Computed values

PET-MAD, anharmonic (SCPH), at 300 K, on a structure that the potential relaxed and DFT didn't run on rubidium magnesium antimonide (RbMgSb) [No. 194], temperature: 300 finished: V(300 K) from SCPH with an ML potential = 37.78 A^3/atom, MLP-based SCPH phonon entropy S_ph at 300 K = 131.1 J/(mol K)
PET-OMAD, anharmonic (SCPH), at 300 K, on a structure that the potential relaxed and DFT didn't run on rubidium scandium silicide (RbScSi) [No. 129], temperature: 300 finished: V(300 K) from SCPH with an ML potential = 31.04 A^3/atom, MLP-based SCPH phonon entropy S_ph at 300 K = 113.1 J/(mol K)
PET-OMAD, anharmonic (SCPH), at 300 K (on a structure that the potential relaxed and DFT didn't) run on CaAg2CdCl6 [R-3], temperature: 300 finished: V(300 K) from SCPH with an ML potential = 24.61 A^3/atom, MLP-based SCPH phonon entropy S_ph at 300 K = 421 J/(mol K)
PET-OMAD, anharmonic (SCPH), at 300 K, on a structure that the potential relaxed and DFT didn't run on CrB-type YSi [No. 63], temperature: 300 finished: V(300 K) from SCPH with an ML potential = 21.27 A^3/atom, MLP-based SCPH phonon entropy S_ph at 300 K = 56.0 J/(mol K)
PET-MAD, anharmonic (SCPH), at 300 K, on a structure that the potential relaxed and DFT didn't run on beryllium aluminum tin arsenide (BeAl₂SnAs₄) [No. 82], temperature: 300 finished: V(300 K) from SCPH with an ML potential = 22.80 A^3/atom, MLP-based SCPH phonon entropy S_ph at 300 K = 220.8 J/(mol K)
PET-MAD, anharmonic (SCPH), at 300 K, on a structure that the potential relaxed and DFT didn't run on lanthanum copper indium phosphide (La₂Cu₃InP₄) [No. 6], temperature: 300 finished: V(300 K) from SCPH with an ML potential = 20.48 A^3/atom, MLP-based SCPH phonon entropy S_ph at 300 K = 357 J/(mol K)
PET-MAD, anharmonic (SCPH), at 300 K, on a structure that the potential relaxed and DFT didn't run on calcium tin oxide (Ca₃SnO) [No. 166], temperature: 300 finished: V(300 K) from SCPH with an ML potential = 23.16 A^3/atom, MLP-based SCPH phonon entropy S_ph at 300 K = 151.0 J/(mol K) [lab value: Ca3SnO (Pm-3m): volume 22.59 Å³/atom (diffraction)]
PET-OMAD, anharmonic (SCPH), at 300 K (on a structure that the potential relaxed and DFT didn't) run on thallium bromide (TlBr) [No. 194], temperature: 300 finished: V(300 K) from SCPH with an ML potential = 36.36 A^3/atom, MLP-based SCPH phonon entropy S_ph at 300 K = 123.0 J/(mol K) [lab value: TlBr (Pm-3m): volume 31.52 Å³/atom (diffraction), standard entropy 28.6 cal/(mol K) (298.15 K)]
PET-OMAD, anharmonic (SCPH), at 300 K, on a structure that the potential relaxed and DFT didn't run on HgIn2S4 [Fd-3m], temperature: 300 finished: V(300 K) from SCPH with an ML potential = 23.18 A^3/atom, MLP-based SCPH phonon entropy S_ph at 300 K = 244.3 J/(mol K) [lab value: volume 22.57 Å³/atom (diffraction)]
PET-OMAD, anharmonic (SCPH), at 300 K (on a structure that the potential relaxed and DFT didn't) run on silver copper iodide (AgCuI₂) [No. 115], temperature: 300 finished: V(300 K) from SCPH with an ML potential = 30.19 A^3/atom, MLP-based SCPH phonon entropy S_ph at 300 K = 198.4 J/(mol K)
PET-OMAD, anharmonic (SCPH), at 300 K (on a structure that the potential relaxed and DFT didn't) run on sodium gold telluride (Na₃AuTe) [No. 129], temperature: 300 finished: V(300 K) from SCPH with an ML potential = 28.26 A^3/atom, MLP-based SCPH phonon entropy S_ph at 300 K = 227.0 J/(mol K)
PET-MAD, anharmonic (SCPH), at 300 K, on a structure that the potential relaxed and DFT didn't run on hexagonal CsAlF4 [P-62m], temperature: 300 finished: V(300 K) from SCPH with an ML potential = 16.32 A^3/atom, MLP-based SCPH phonon entropy S_ph at 300 K = 152.4 J/(mol K) [lab value: volume 16.12 Å³/atom (diffraction)]
PET-OMAD, anharmonic (SCPH), at 300 K (on a structure that the potential relaxed and DFT didn't) run on AgSn2SbTe4 [Cmmm], temperature: 300 finished: V(300 K) from SCPH with an ML potential = 29.45 A^3/atom, MLP-based SCPH phonon entropy S_ph at 300 K = 402.4 J/(mol K)
PET-OMAD, anharmonic (SCPH), at 300 K (on a structure that the potential relaxed and DFT didn't) run on lithium barium iodide (LiBaI₃) [No. 63], temperature: 300 finished: V(300 K) from SCPH with an ML potential = 36.03 A^3/atom, MLP-based SCPH phonon entropy S_ph at 300 K = 250.5 J/(mol K)
PET-MAD, anharmonic (SCPH), at 300 K, on a structure that the potential relaxed and DFT didn't run on calcite-type GaBO₃ [No. 167], temperature: 300 finished: V(300 K) from SCPH with an ML potential = 8.69 A^3/atom, MLP-based SCPH phonon entropy S_ph at 300 K = 63.0 J/(mol K) [lab value: volume 8.53 Å³/atom (100 K, diffraction)]
PET-MAD, anharmonic (SCPH), at 300 K, on a structure that the potential relaxed and DFT didn't run on NaCuSe [Cmcm], temperature: 300 finished: V(300 K) from SCPH with an ML potential = 22.44 A^3/atom, MLP-based SCPH phonon entropy S_ph at 300 K = 124.5 J/(mol K) [lab value: NaCuSe (P4/nmm): volume 19.11 Å³/atom (diffraction)]